First-principles data

| crystal | symmetry | case | theory | remark | result | experiment |
|---|---|---|---|---|---|---|
| TiZrS3Se | Cm | - | r²SCAN+D3(BJ) | - | volume per atom 21.6 Å³/atom | - |
| K3NaV2O7 | C2/m | - | r²SCAN | - | bulk modulus B$_0$ 39 GPa | - |
| TiB (titanium monoboride) | Pnma | - | PBEsol | - | calculated energy gap 0.00 eV | band gap 0 eV (a metal, no gap) |
| Ta$_5$Mn$_4$Fe | P4/mmm | - | HISS | - | net magnetic moment μ 0.10 μB per atom | - |
| SrAgW$_2$O$_8$ | P$\bar{1}$ | - | r²SCAN shifted to the HSE06 gap | - | static refractive index n(0) 2.40; electronic part of the relative permittivity (ε$_{el}$) 5.75; optical birefringence (λ → ∞) 0.874; optical birefringence at 589 nm 0.584; direct optical absorption onset E$_{onset}$ at 1 μm⁻¹ 1.89 eV; calculated absorption onset relative to the band gap 0.25 eV | - |
| NiVTe$_4$ | C2/m | - | r²SCAN+rVV10 | - | number of electrons in occupied 3d states per Ni atom 8.8; E$_F$-referenced center of mass of the occupied Ni 3d partial DOS -2.46 eV; number of electrons in occupied 3d states per V atom 3.9; E$_F$-referenced center of mass of the occupied V 3d partial DOS -1.51 eV; number of electrons in occupied 5s states per Te atom 1.9; E$_F$-referenced center of mass of the occupied Te 5s partial DOS -11.29 eV | - |
| YPt$_2$Sn | P2$_1$/m | - | r²SCAN | - | absorptive part of the interband relative permittivity at 0.5 eV 56; absorptive part of the interband relative permittivity at 0.75 eV 45; absorptive part of the interband relative permittivity at 1 eV 38; absorptive part of the interband relative permittivity at 1.25 eV 32; absorptive part of the interband relative permittivity at 1.5 eV 25; absorptive part of the interband relative permittivity at 2 eV 19 | - |
| Cs$_2$CuHgCl$_6$ | I4/mmm | - | r²SCAN+rVV10 | - | in-plane (ab) hole effective mass 2.0 m_0; c-axis hole effective mass 3.2 m_0 | - |
| Y$_5$S$_4$ | R$\bar{3}$m | - | r²SCAN | - | avg. Bader charge (Y) 1.39 e; avg. Bader charge (S) -1.74 e | - |
| Ra$_2$Mg$_{17}$ | R$\bar{3}$m | - | r²SCAN | - | mass per unit volume 2.77 g/cm3; decomposition energy (negative if stable) 0 meV atom⁻¹; atomization energy per atom 1.72 eV atom⁻¹; total density of states (TDOS) at E$_F$ 0.51 per eV per atom | - |
| Li$_2$PuSbSe$_4$ | P2/m | - | r²SCAN | - | largest local spin moment inside an integration sphere 4.81 μ_B | - |
| orthorhombic GeS(100)/rock-salt LiF(100) junction | - | - | r²SCAN+rVV10 | - | work of interfacial separation 0.300 J m-2; minimum interfacial distance 2.97 Å; interfacial dipole 0.205 eV | - |
| triclinic CuWO4 | P-1 | - | PBEsol+SOC | not the ground state | maximum atom-resolved spin moment 0.592 μ_B; largest orbital moment magnitude on any atom 0.082 μ_B | ordered moment 0.67 μB (triclinic cuproscheelite, for Cu) |
| La$_2$Co$_2$O$_7$ | I$\bar{4}$ | - | r²SCAN+U | - | mass per unit volume 6.00 g/cm3 | - |
| InAl3P3As | P3m1 | - | r²SCAN+D3(BJ) | - | volume per atom 22.1 Å³/atom | - |
| BiFeIrO$_6$ | P$\bar{3}$1c | - | r²SCAN+U | - | Ir–O nearest-neighbor distance 1.97 Å; Fe–O nearest-neighbor distance 2.08 Å; Bi–O nearest-neighbor distance 2.18 Å | - |
| La$_{12}$CoNi$_6$ | Im$\bar{3}$ | - | r²SCAN | - | enthalpy of formation -0.15 eV atom⁻¹ | - |
| SrCaPd$_4$Sn$_2$ | P$\bar{6}$m2 | - | r²SCAN | - | absorptive part of the interband relative permittivity at 0.5 eV 28; absorptive part of the interband relative permittivity at 0.75 eV 10; absorptive part of the interband relative permittivity at 1 eV 7.3; absorptive part of the interband relative permittivity at 1.25 eV 5.3; absorptive part of the interband relative permittivity at 1.5 eV 3.8; absorptive part of the interband relative permittivity at 2 eV 4.9 | - |
| Ca4PBiBr2 | P2/m | - | MS-B86bl | - | enthalpy of formation -1.40 eV atom⁻¹ | - |
| Zr$_4$BiSbP$_2$ | P$\bar{6}$m2 | - | r²SCAN | - | unscreened intraband plasma energy 2.40 eV; minimum principal-axis bare plasma energy ħω_p,min 2.12 eV; lowest-energy plasmon 17.80 eV; solar-weighted absorptance of an optically thick sample 48 %; VLT (10 nm film) 26 %; spectral width of the hyperbolic regime 0.00 eV | - |
| BiAlO$_4$ | Cmmm | - | r²SCAN | - | E$_{hull}$ 104 meV atom⁻¹; atomization energy per atom 4.71 eV atom⁻¹; mass per unit volume 7.44 g/cm3; heat of formation with spin-orbit effects included -1.760 eV atom⁻¹ | - |
| Ti$_6$IrSn$_2$ | P$\bar{6}$2m | 119Sn Mössbauer resonance | r²SCAN | - | Sn Mössbauer shift δ (w.r.t. CaSnO$_3$ or SnO$_2$) 1.72 mm/s; ΔE$_Q$(Sn) -1.54 mm/s; V$_{zz}$ at the Sn nucleus 18.6 ×10²¹ V/m²; asymmetry parameter of the electric field gradient at Sn 0.03 | - |
| wurtzite-derived Mg$_2$SbN$_3$ | - | Li substituting for Mg, in equilibrium with the phases into which the crystal would decompose | r²SCAN with HSE06 band edges | further charges may be stable | ΔE$_f$(q = +1) with the Fermi energy at the VBM 1.55 eV; ΔE$_f$(q = 0) with the Fermi energy at the VBM 2.39 eV; ΔE$_f$(q = -1) with the Fermi energy at the VBM 3.41 eV | - |
| Sr$_3$MgSi$_2$O$_8$ (tristrontium magnesium disilicate) | C2/c | - | HSE06 | - | calculated energy gap 6.58 eV | Sr3MgSi2O8 (monoclinic P21/a, P21/c): band gap 5.96 eV (powder, diffuse reflectance spectroscopy) |
| Ta3W | P4/mmm | - | r²SCAN | - | V$_{zz}$ at the W nucleus 1.74 ×10²¹ V/m²; asymmetry parameter of the electric field gradient at W 0.00 | - |
| Ce$_2$SeS$_2$ | Immm | - | r²SCAN+rVV10 | - | Ce–S nearest-neighbor distance 2.83 Å; Ce–Se nearest-neighbor distance 3.01 Å | - |
| La$_3$AgGeTe$_7$ | P6$_3$ | - | HSE06 | - | calculated energy gap 1.06 eV | - |
| body-centered tetragonal In(110)/tetragonal Co$_2$B(110) junction, lattice match 3 | - | - | r²SCAN+rVV10 | - | work of interfacial separation 3.12 J m-2; minimum interfacial distance 2.61 Å; ΔΦ (film relative to the substrate) -0.642 eV | - |
| BaCaMg2In4 | R-3m | - | r²SCAN | - | spectral width of the hyperbolic regime 0.00 eV; mean imaginary part of the interband dielectric function from 800 to 2500 nm 43 | - |
| BaGa(BO3)F2 | P63/m | B vacancy, in the growth that favours it most | r²SCAN with HSE06 band edges | further charges may be stable | defect formation enthalpy with the Fermi energy at midgap 4.57 eV | - |
| argyrodite Li$_6$PS$_5$Cl | - | - | sX-LDA | - | calculated energy gap 2.98 eV | band gap 3.88 eV (powder, UV-vis diffuse reflectance) |
| HgCdTe2 | Pmn21 | - | HSE06 + SOC | - | 300 K conductivity-to-relaxation-time ratio (undoped) 0.00013 ×10¹⁸ per Ω m s; 600 K conductivity-to-relaxation-time ratio (undoped) 0.031 ×10¹⁸ per Ω m s; 900 K conductivity-to-relaxation-time ratio (undoped) 0.24 ×10¹⁸ per Ω m s | - |